Simulation summary

formula & space group & system & lab value & method & remark & result \\
\hline
AlB2N3 & I-4m2 & - & - & DFT (PBE) & - & bulk modulus B 284 GPa \\
In3 La1 Te4 & Pm-3m & - & - & r2SCAN+rVV10 & - & atomic volume 32.6 Å³ per atom \\
Ga1 Ge2 Li4 Ni3 & R-3m & - & - & r2SCAN meta-GGA & - & E_f -0.31 eV per atom \\
hcp Mg & P6_3/mmc & at p = 6 GPa & Mg (P63/mmc) at ambient pressure: volume = 23.79 Å³/atom (diffraction) & RPBE & - & atomic volume 20.7 Å³ per atom \\
Cu1 F4 Li1 & I4_1md & - & - & r2SCAN meta-GGA & - & theoretical density 4.02 g cm⁻³; E_compound − E_competing phases 6 meV atom⁻¹; cohesion energy 3.68 eV per atom \\
F8 Ni1 Pb1 & R-3 & - & - & r2SCAN meta-GGA & - & theoretical density 5.97 g cm⁻³; E_compound − E_competing phases 42 meV atom⁻¹; cohesion energy 3.21 eV per atom \\
Cl5 O1 Re1 Tl1 & Cc & - & - & r2SCAN+rVV10 & - & energetic preference for ferromagnetism over the lowest-lying alternative ordering -6 meV per magnetic atom \\
cubic perovskite CsCdCl3 & - & - & CsCdCl3 (P63/mmc): optical gap = 4.75 eV (optical absorption) & r2SCAN meta-GGA & - & calculated band gap Eg 2.46 eV \\
zincblende BeSe & F-43m & - & smallest direct gap = 5.5 eV (zincblende, direct gap at zone centre) & HSE06 hybrid DFT & - & calculated direct gap Eg,dir 5.551 eV \\
HfTiN2 & P4/mmm & on the lattice of HfZrN2 & - & DFT-LDA & - & calculated band gap Eg 0.00 eV \\
B2 PdCu & - & ε_[110] = +2%, uniaxial & - & MEAM (force field) & - & softest optical mode frequency at q = 0 (negative if unstable) 167.9 cm-1 \\
Cu1 In1 Mg1 & P6_3/mmc & - & - & DFT (PBEsol) & - & atomic volume 17.9 Å³ per atom \\
bcc K & - & at p = 6 GPa & K (bcc, Im-3m) at ambient pressure: a = 5.225 Å (0 K); K (cubic, Im-3m) at ambient pressure: density = 0.86 g/cm³ (293 K) & DFT (PBEsol) & - & lattice constant a 4.318 angstrom; theoretical density 1.613 g cm⁻³; average distance from each atom to its closest neighbor 3.739 angstrom; shortest K nearest-neighbour distance 3.739 angstrom; maximum first-shell K–neighbour separation r_max 3.739 angstrom; (V − V0)/V0 -43.08 % \\
K1 O3 Pb1 Rb1 & C2/c & - & - & r2SCAN meta-GGA & - & calculated band gap Eg 1.85 eV \\
CaAl2Si2-type BaCd2As2 & P-3m1 & - & band gap = 0.4 eV (CaAl2Si2-type trigonal, ceramic, four-probe electrical resistivity versus temperature) & HSE06@PBE & - & calculated direct gap Eg,dir 0.947 eV \\
O6 Si1 V2 & Fdd2 & - & - & r2SCAN+U & - & E_f -2.58 eV per atom \\
O9 Re2 V1 & Cmc2_1 & - & - & r2SCAN+U+rVV10 & - & calculated band gap Eg 2.09 eV \\
F2 Pb1 & Fm-3m & - & - & DFT-LDA & - & softest optical mode frequency at q = 0 (negative if unstable) 121.4 cm-1 \\
Ga1 Pt1 Zr1 & Pnma & - & - & r2SCAN meta-GGA & - & theoretical density 11.43 g cm⁻³; E_compound − E_competing phases 79 meV atom⁻¹; cohesion energy 5.74 eV per atom; density of states at the Fermi energy 0.77 per eV per atom \\
ordered Hf0.5Zr0.5O2 & Pmmn & - & - & DFT (PBEsol) & - & conduction-band effective mass 0.89 m₀ \\
As2 Ni4 Y1 & P4_2/mnm & - & - & r2SCAN+rVV10 & - & maximum Drude plasma frequency 3.52 eV; plasma frequency anisotropy ωp,max/ωp,mid 1.5 \\
Pr2O3 & Ia-3 & - & formation enthalpy = -3.751 eV/atom (cubic, 298 K) & r2SCAN meta-GGA & - & E_f -3.58 eV per atom \\
As2 Hg3 O8 & P2_1/c & - & - & r2SCAN+rVV10 & - & calculated band gap Eg 1.60 eV \\
N3 Ru2 Y6 & P4/mmm & - & - & r2SCAN+rVV10 & - & theoretical density 6.61 g cm⁻³; E_compound − E_competing phases 23 meV atom⁻¹; cohesion energy 6.12 eV per atom; density of states at the Fermi energy 0.35 per eV per atom \\
Bi1 S6 Sb3 & - & two-dimensional crystal, isotropic in-plane strain of -0.8% & - & PBE+D3(BJ) & - & strain energy per atom 1.039 meV atom⁻¹; average in-plane stress (tensile positive) -0.793 N/m \\
F1 Rb1 & Fm-3m & constrained to the CsF lattice & unstrained F1 Rb1 (rock salt, Fm-3m): Poisson's ratio = 0.303 (single crystal, 300 K, Hill average from single-crystal constants, ultrasonic pulse), longitudinal speed of sound = 3.416 km/s (295 K, Hill average of single-crystal constants, ultrasonic pulse), transverse speed of sound = 1.82 km/s (polycrystal); unstrained F1 Rb1 (rocksalt, Fm-3m): Debye temperature = 222 K (from elastic constants, zero-temperature value from experimental elastic constants) & DFT (PBEsol) & - & Voigt-Reuss-Hill Poisson ratio ν_VRH 0.177; longitudinal wave velocity of the polycrystalline aggregate 2.557 km s⁻¹; transverse wave speed cT in a polycrystalline solid 1.602 km s⁻¹; Debye characteristic temperature from elastic data 176.4 K \\
Bi1 Cl1 F2 & P-3m1 & - & - & r2SCAN+rVV10 & - & magnetic moment 0.00 Bohr magnetons per atom \\
ScZnAlO4 & R3m & neutral Zn vacancy, 28-atom cell & - & r2SCAN meta-GGA & - & total magnetic moment per cell 2 μB; maximum spin magnetic moment on a single atom 0.447 μB \\
Ra2SrCa & F-43m & - & - & DFT (PBEsol) & - & theoretical density 4.42 g cm⁻³; density of states at the Fermi energy 1.60 per eV per atom \\
Ba2 Ge1 Mn4 P3 & P4/mmm & - & - & r2SCAN meta-GGA & - & E_f -0.89 eV per atom \\
rhombohedral Al4C3 & - & - & density = 2.99 g/cm³ (specific gravity) & r2SCAN meta-GGA & - & theoretical density 2.98 g cm⁻³; E_compound − E_competing phases -220 meV atom⁻¹; cohesion energy 5.54 eV per atom \\
Er1 Pt2 Sn1 & P6_3/mmc & - & - & r2SCAN meta-GGA & 4f moments left out & magnetic moment 0.00 Bohr magnetons per atom \\